First-principles data

Compound; Space group; System; measured; Method; Result
triclinic Cl2 H6 N2 Pt1; P-1; -; Cl2 H6 N2 Pt1 (P4/mnc): volume 11.83 Å³/atom (293 K, diffraction); r²SCAN+rVV10; mean atomic volume 11.3 Å^3/atom
rhombohedral La4 O12 Ti3; R-3; S substitutional on O (S_O) (4-fold site), 1 in 24; La4 O12 Ti3 (R-3): optical gap 3.9 eV (at an unstated temperature, from a diffuse-reflectance Tauc plot, on a powder); LDA; "calculated widest DOS gap near the Fermi level EF 2.016 eV; calculated HOMO-LUMO gap 2.016 eV"